Simulation summary

formula  space group  case  method  remark  result  expt.
H6 K2 Si1 Sn1  Pm  -  G₀W₀@r2SCAN (with r2SCAN's spin-orbit coupling added)  -  calculated G0W0+SOC direct band gap 3.65 eV; calculated direct QP gap minus fundamental QP gap (G_0W_0, SOC included) 0.11 eV  -
rock-salt magnesium monosulfide  -  biaxial ε∥ = +1%, (001) plane  PET-OMat-S (machine-learned potential)  -  E_strain 1.601 meV/atom; average in-plane stress (tensile positive) 1.415 GPa  -
Ag1 In1 Te4 Zn2  I-4  -  r2SCAN+rVV10  -  calculated density 5.86 g/cm^3; energy relative to competing phases 7 meV/atom; crystal binding energy relative to isolated atoms 2.82 eV atom⁻¹  -
WMo  P21/m  -  PBEsol  -  average distance from the W site to its 14 nearest neighbors 2.901 Å  -
Si3 W2  I4/mmm  -  r2SCAN  -  bulk resistivity × MFP, c direction 12.22 10⁻¹⁶ Ω m²  -
sodium calcium sulfate (Na2Ca(SO4)2)  C2/c  -  r2SCAN0  -  calculated Eg 8.90 eV  -
AlB2-type magnesium diboride  P6/mmm  -  r2SCAN  -  phonon-limited basal-plane resistivity at 300 K 6.655 uOhm cm; phonon contribution to the c-axis resistivity at 300 K 6.378 uOhm cm; dimensionless electron–phonon coupling λel-ph 0.684; mean free path le of conduction electrons at 300 K 18.37 nm  resistivity = 14.4 μΩ cm (polycrystal, 300 K, fully dense, minor MgO, four-probe), resistivity = 8 μΩ cm (AlB2 type, 273 K), electron–phonon coupling constant = 0.89 (polycrystal, 87.7% dense, by McMillan's formula, McMillan formula with Tc = 39 K)
Ag2 Al1 Ti1  P4mm  lattice fixed to that of TiCu2Al  PBEsol  -  avg. NN distance rNN 2.563 Å; mean radius of the first coordination shell around the silver site 2.700 Å  -
Ca1 Hg1 Li1  P-6m2  -  r2SCAN  -  volume 25.2 Å3/atom  -
sodium lanthanum titanate (NaLaTi2O6)  Pmc2_1  -  r2SCAN  -  E_form -3.34 eV atom⁻¹  -
F6 Pd1 Ti1  R-3  -  r2SCAN  -  calculated density 4.11 g/cm^3; energy relative to competing phases -34 meV/atom; crystal binding energy relative to isolated atoms 4.58 eV atom⁻¹  -
Cd1 Ti1  P4/nmm  biaxial ε∥ = +3%, (001) plane  r2SCAN  -  volume 19.2 Å3/atom  unstrained Cd1 Ti1 (P4/nmm): volume = 18.88 Å³/atom (diffraction)
F1 S2 Ti2  I4/mmm  -  PBE  -  calculated density 3.89 g/cm^3; energy relative to competing phases 127 meV/atom; crystal binding energy relative to isolated atoms 5.43 eV atom⁻¹; DOS at EF 0.77 per eV per atom  -
B1 I1 N2 Sr2  P6_3/mmc  -  r2SCAN+rVV10  -  E_form -1.50 eV atom⁻¹  -
hexagonal perovskite barium nickel trioxide  -  -  r2SCAN  -  volume 13.2 Å3/atom  volume = 13.20 Å³/atom (diffraction)
spinel MgTi2S4  -  -  PBE  -  calculated density 2.97 g/cm^3; energy relative to competing phases 91 meV/atom; crystal binding energy relative to isolated atoms 4.82 eV atom⁻¹; DOS at EF 0.70 per eV per atom  -
Au2 Ca2 Pb1  P4/mbm  -  PBE  -  calculated density 8.82 g/cm^3; energy relative to competing phases -37 meV/atom; crystal binding energy relative to isolated atoms 3.28 eV atom⁻¹; DOS at EF 0.41 per eV per atom  -
rock-salt YS  Fm-3m  -  PBEsol  -  lattice parameter a 5.458 Å; calculated density 4.942 g/cm^3; avg. NN distance rNN 2.729 Å; d_min(S–first shell) 2.729 Å; maximum distance from S to its first-shell neighbors 2.729 Å  a = 5.5 Å (NaCl structure), density = 4.95 g/cm³
As4 P1  Cm  -  LDA  -  electronic DOS in a window of about ±0.4 eV centered on the Fermi energy 0.143 states/eV per atom  -
B4 Bi2 O9  C2  -  r2SCAN+rVV10  -  total magnetic moment per atom 0.00 μ_B/atom  -
TaWN  P3m1  -  LDA  -  volume 12.5 Å3/atom  -
TiGaAl  I41/amd  -  r2SCAN, for the best-conducting or the mean polarisation  above a zero of ε1 at 0.99 eV that is too damped to count  lowest plasmon energy (best-conducting or mean polarization) 16.27 eV  -
Ag1 Al1 Cu1  F-43m  -  PET-OMat-S (machine-learned potential)  -  lowest ω_opt(Γ) (< 0 if imaginary) 160.1 cm^-1  -
B1 Ca2 N3 Sr1  P4/mmm  -  r2SCAN  -  calculated density 3.31 g/cm^3; energy relative to competing phases 44 meV/atom; crystal binding energy relative to isolated atoms 4.96 eV atom⁻¹  -
Br2 C1 La2  P-3m1  -  r2SCAN+rVV10  -  calculated density 5.29 g/cm^3; energy relative to competing phases 155 meV/atom; crystal binding energy relative to isolated atoms 5.22 eV atom⁻¹  -
Au2 Bi1 Cs2  P-3m1  -  r2SCAN  -  E_form -0.43 eV atom⁻¹  -
Ge1 Hf1 Ru2  P4/mmm  -  MACE-MPA-0 (machine-learned potential)  -  lowest ω_opt(Γ) (< 0 if imaginary) 126.8 cm^-1  -
Al3 Co3 Fe1 Ni1  R-3m  -  r2SCAN  -  calculated Eg 0.00 eV  -
Au1 Li3  P6_3/mmc  -  r2SCAN  -  volume 15.7 Å3/atom  Au1 Li3 (Fm-3m): volume = 15.64 Å³/atom (diffraction)
Cs2 F4 Zn1  I4/mmm  -  DD-r2SCANH with spin-orbit coupling  -  DD-r²SCANH Eg(min. direct) − Eg(fundamental) 0.73 eV  -
cadmium(II) telluride (CdTe)  -  P = 1.5 GPa  r2SCAN  -  volume 34.1 Å3/atom  CdTe (F-43m) at ambient pressure: volume = 34.01 Å³/atom (diffraction)
3R-MoSe2  R3m  sheet, 1 layer  PBE+D3(BJ)  -  cleaving energy 0.56 J/m²  -